When SrZrPd₂ (space group No. 123) (-1.5% biaxial strain in (001), no Poisson relaxation) is calculated with PET-OMAD-S (machine-learned potential) (remark: without LO-TO splitting), the maximum zone-center phonon frequency (no LO-TO splitting) is 181 cm^-1.
When RbPbSbCl₆ (space group No. 149) (P = 0.5 GPa) is calculated with DFT-r2SCAN (remark: without LO-TO splitting), the maximum zone-center phonon frequency (no LO-TO splitting) is 246 cm^-1.
When InCdSb (space group No. 186) is calculated with DFT-HSE06 (remark: without LO-TO splitting), the maximum zone-center phonon frequency (no LO-TO splitting) is 123 cm^-1.
We ran DFT-r2SCAN on LuPd4In (space group F-43m) (on the lattice of LuCu4In) (remark: without LO-TO splitting) and found that its maximum zone-center phonon frequency (no LO-TO splitting) is 411 cm^-1.
When FrRbK₂OI₂ (space group No. 107) is calculated with DFT-PBEsol (remark: without LO-TO splitting), the maximum zone-center phonon frequency (no LO-TO splitting) is 263 cm^-1.
We ran DFT (LDA) on Al2TeSe4 (space group I4/m) (remark: without LO-TO splitting) and found that its maximum zone-center phonon frequency (no LO-TO splitting) is 408 cm^-1.
When GaGeP (space group No. 156) (shear strain of +4.5% between the [0001] and [112̄0] directions) is calculated with DFT-r2SCAN (remark: without LO-TO splitting), the maximum zone-center phonon frequency (no LO-TO splitting) is 378 cm^-1.
We ran r2SCAN+rVV10 on BaLaAuSe₃ (space group No. 63) (remark: without LO-TO splitting) and found that its maximum zone-center phonon frequency (no LO-TO splitting) is 174 cm^-1.
When Ge₃TeSe₂ (space group No. 156) is calculated with r2SCAN+rVV10 (remark: without LO-TO splitting), the maximum zone-center phonon frequency (no LO-TO splitting) is 203 cm^-1.
When Li₂NbSbO₆ (space group No. 148) is calculated with DFT-PBEsol (remark: without LO-TO splitting), the maximum zone-center phonon frequency (no LO-TO splitting) is 823 cm^-1.
We ran MACE-MPA-0 (machine-learned potential) on Zn₂As₂O₇ (zinc pyroarsenate) (space group No. 2) (remark: without LO-TO splitting) and found that its maximum zone-center phonon frequency (no LO-TO splitting) is 915 cm^-1.
When GeSiC (space group No. 156) (P = 3 GPa) is calculated with PET-OMat-S (machine-learned potential) (remark: without LO-TO splitting), the maximum zone-center phonon frequency (no LO-TO splitting) is 726 cm^-1.
When W₂Mo₂S₇Se (space group No. 156) ((0001) plane strained biaxially by -0.75%) is calculated with r2SCAN+D3(BJ) (remark: without LO-TO splitting), the maximum zone-center phonon frequency (no LO-TO splitting) is 476 cm^-1.
When AgInTe2 (space group R3m) is calculated with PET-MAD-S 1.6 (machine-learned potential) (remark: without LO-TO splitting), the maximum zone-center phonon frequency (no LO-TO splitting) is 186 cm^-1. In experiments on AgInTe2 (I-42d), the highest zone-centre phonon is 168 cm⁻¹ (far-infrared reflectivity).
When ordered W₀.₅Mo₀.₅ (space group No. 65) is calculated with DFT-PBEsol (remark: without LO-TO splitting), the maximum zone-center phonon frequency (no LO-TO splitting) is 252 cm^-1.
We ran DFT-r2SCAN on Cr₄Al₁₃Si₄ (space group No. 216) (remark: without LO-TO splitting) and found that its maximum zone-center phonon frequency (no LO-TO splitting) is 509 cm^-1.
We ran DFT-PBEsol on HfTiSi (space group No. 129) ([110] axis strained by +2.4%, remaining dimensions unchanged) (remark: without LO-TO splitting) and found that its maximum zone-center phonon frequency (no LO-TO splitting) is 357 cm^-1.
When Sn2(SO4)3 (space group P-1) is calculated with DFT-r2SCAN (remark: without LO-TO splitting), the maximum zone-center phonon frequency (no LO-TO splitting) is 1342 cm^-1.
When Hf₂NbSb (space group No. 123) is calculated with PET-OMat-S (machine-learned potential) (remark: without LO-TO splitting), the maximum zone-center phonon frequency (no LO-TO splitting) is 191 cm^-1.
We ran rVV10 on GeP (space group R3m) (remark: without LO-TO splitting) and found that its maximum zone-center phonon frequency (no LO-TO splitting) is 355 cm^-1. As measured, GeP (C2/m) has a highest zone-centre phonon of 375 cm⁻¹ (single crystal, polarised Raman).
When CsSeCN (space group Pnma) is calculated with r2SCAN+rVV10 (remark: without LO-TO splitting), the maximum zone-center phonon frequency (no LO-TO splitting) is 2092 cm^-1. When it is measured, the highest zone-centre phonon is 2057 cm⁻¹ (powder, Raman).
When SrB₂O₄ (strontium metaborate) (space group No. 56) is calculated with r2SCAN0 (remark: without LO-TO splitting), the maximum zone-center phonon frequency (no LO-TO splitting) is 1470 cm^-1.
We ran DFT-PBEsol on KGeNO (space group No. 59) (remark: without LO-TO splitting) and found that its maximum zone-center phonon frequency (no LO-TO splitting) is 672 cm^-1.
When LiAlTe₂O₈ (space group No. 12) is calculated with DFT-r2SCAN (remark: without LO-TO splitting), the maximum zone-center phonon frequency (no LO-TO splitting) is 872 cm^-1.
When Al₂S₂IBr (space group No. 8) is calculated with PET-OMat-S+D3(BJ) (machine-learned potential) (remark: without LO-TO splitting), the maximum zone-center phonon frequency (no LO-TO splitting) is 481 cm^-1.
We ran DFT-r2SCAN on Sr4BiO(PO4)3 (space group P21/m) (remark: has imaginary modes; without LO-TO splitting) and found that its maximum zone-center phonon frequency (no LO-TO splitting) is 1121 cm^-1.
We ran r2SCAN+D3(BJ) on Ba₂SeH₂ (space group No. 139) (remark: without LO-TO splitting) and found that its maximum zone-center phonon frequency (no LO-TO splitting) is 872 cm^-1.
When HfNiSi (space group P4/nmm) is calculated with N12 (remark: without LO-TO splitting), the maximum zone-center phonon frequency (no LO-TO splitting) is 380 cm^-1.
We ran DFT-r2SCAN on Lu₂TiO₅ (space group No. 15) (remark: has imaginary modes; without LO-TO splitting) and found that its maximum zone-center phonon frequency (no LO-TO splitting) is 719 cm^-1.
When BaI₂·2H₂O (space group No. 15) is calculated with DFT-r2SCAN (remark: without LO-TO splitting), the maximum zone-center phonon frequency (no LO-TO splitting) is 3561 cm^-1.
We ran vdW-DF-cx on LaSb₂O₄Br (space group No. 123) (remark: without LO-TO splitting) and found that its maximum zone-center phonon frequency (no LO-TO splitting) is 508 cm^-1.
When NaAgPbBr₄ (space group No. 74) is calculated with r2SCAN+rVV10 (remark: without LO-TO splitting), the maximum zone-center phonon frequency (no LO-TO splitting) is 190 cm^-1.